| Compound | Space group | System | experiment | Method | Result |
|---|---|---|---|---|---|
| calcium impurity in a 700-nanometer Ga21In15N36 film doped to a level of 1 × 10¹⁷ per cubic centimeter | - | - | - | VASP (PBE+U) | trap energy measured from the top of the valence band 0.4558 eV; open-circuit potential 1.49 V |
| LiSrWN3 | Cc | - | - | HSE06 hybrid DFT | computed energy band gap 3.7 eV |
| RhCaKH6 | F-43m | - | - | HSE06 hybrid DFT | computed energy band gap 4.3 eV |
| ScCuBaS3 | Cmcm | - | - | r2SCAN+rVV10 | heat of formation -1.9 eV per atom |
| BeCN2 | Cmme | - | - | r2SCAN meta-GGA | net magnetic moment μ 0.0 μB per atom |
| Li2PoO3 | C2/m | - | - | HSE06 hybrid DFT | computed minimum direct band gap 2.97 eV |
| BaSe11O23 | Pm | - | - | r2SCAN+rVV10 | atomic volume 15 Å³/atom |
| BiCdO2Cl | P21/m | sheet, 2 layers | - | MACE-MPA-0+D3(BJ) (machine-learned potential) | energy of cleavage 0.9 J/m^2 |
| AuSrNaGe | Ama2 | - | - | DFT (PBE) | net magnetic moment μ 0.0 μB per atom |
| Nb3CsS6 | P-62m | - | - | r2SCAN, from the optical spectrum | free-carrier plasma energy 2.14 eV |
| Cu2BaS2 | Fmmm | - | - | r2SCAN meta-GGA | density 5.01 g/cm3; decomposition energy (negative if stable) 62 meV per atom; cohesive energy of the solid 4.21 eV per atom |
| SnTi2Mg | P42/mmc | - | - | r2SCAN meta-GGA | heat of formation -0.2 eV per atom |
| Pb4TeSe3 | Pm-3m | - | - | GFN1-xTB (tight binding) | atomic volume 27 Å³/atom |
| CrK3As2 | Ibam | - | - | r2SCAN meta-GGA | density 2.80 g/cm3; cohesive energy of the solid 2.43 eV per atom; DOS at EF 0.30 per eV per atom |
| BN | Fmm2 | - | BN (hexagonal (layered), P63/mmc): smallest direct gap 6.42 eV (film, 300 K, photocurrent excitation spectroscopy) | rev-vdW-DF2 | computed minimum direct energy gap 4.482 eV |
| Re3Se4Br | P-1 | - | Re3Se4Br (P21/c): volume 24.55 Å³/atom (diffraction) | r2SCAN+rVV10 | atomic volume 23 Å³/atom |
| CrVO4-type InPO4 | Cmcm | - | - | r2SCAN meta-GGA | computed minimum direct band gap 3.56 eV |
| CoAs2P | Immm | - | - | r2SCAN+rVV10 | net magnetic moment μ 0.0 μB per atom |
| ZnMn4O5 | I-4 | start: r²SCAN | - | G0W0 from r2SCAN | QP gap Eg from r2SCAN-based G0W0 1.38 eV; smallest direct QP gap between same-spin bands from single-shot GW on r2SCAN 1.44 eV; CBM spin splitting (G0W0, r²SCAN starting point) 0.00 eV; energy separation between the spin-up and spin-down valence band maxima in single-shot GW starting from r2SCAN 0.00 eV |
| MnPdAs | Pnma | - | - | r2SCAN meta-GGA | bulk modulus 116 GPa |
| Al2SeS2 | I41md | - | - | HSE06+D3 | atomic volume 23 Å³/atom |
| zinc-blende HgSe | F-43m | - | density 8.25 g/cm³ (sphalerite), cohesive energy 1.82 eV per atom (298 K) | r2SCAN meta-GGA | density 7.86 g/cm3; decomposition energy (negative if stable) 5 meV per atom; cohesive energy of the solid 1.75 eV per atom; DOS at EF 0.01 per eV per atom |
| Sr3CaTl2N2 | Amm2 | - | - | r2SCAN, for the best-conducting or the mean polarisation | lowest plasmon energy for the most conductive or the average polarisation 10.30 eV |
| SnOsSe | Pmn21 | no spin | - | r2SCAN meta-GGA | bulk modulus 137 GPa |
| PbBiCu4FeS6 | Pmc21 | - | - | r2SCAN meta-GGA | heat of formation -0.4 eV per atom |
| ZrHf2S2Se4 | Cm | sheet, 2 layers | - | PBE+D3(BJ) | energy of cleavage 0.4 J/m^2 |
| KCuVO4 | C2/c | - | - | r2SCAN meta-GGA | atomic volume 15 Å³/atom |
| NbTaNaKO6 | Pmmm | - | - | DFT (PBEsol) | bulk modulus 199 GPa |
| Sr2ZnSi | R3m | - | - | r2SCAN meta-GGA | modulus of elasticity in shear 18 GPa; tensile modulus 46 GPa |
| B2 RuAl | Pm-3m | - | - | r2SCAN meta-GGA | average DOS within approximately ±0.2 eV of the Fermi level 0.758 states/eV per atom; Fermi-surface average of vF 5.803 10⁵ m/s; unscreened plasma energy averaged over polarisation directions 8.034 eV; direction-averaged resistivity scaling figure of merit (ρ0λ) 5.543 10⁻¹⁶ Ω m² |
| MgAl2H8 | P2 | no spin | MgAl2H8 (P-3m1): density 1.1 g/cm³ | vdW-DF-cx | density 1.41 g/cm3 |
| RhNiBa2O6 | Fm-3m | double counting: following, kelvin: 600 | - | PBEsol+DMFT at 600 K, paramagnetic | paramagnetic DFT+DMFT gap 0.6 eV; max. long-lived local moment mz (DMFT, PM phase) 2.2 μ_B; largest instantaneous local magnetic moment along one axis from DMFT 2.56 μ_B |